PtTe [R-3m] / PBEsol + spin-orbit coupling / superconducting pairing gap 0.063 meV / London penetration length 41 nm / ξ 1800 nm / electronic specific heat coefficient γ including electron-phonon enhancement 3.3 mJ/(K² mol of formula units) / DOS at EF summed over both spin channels 0.47 per eV per atom / intraband plasma frequency Ωp 5.9 eV; vs expt.: Sommerfeld coefficient 3 mJ/(mol K²) (from 0.63 to 2.3 K, from the heat capacity, on a single crystal)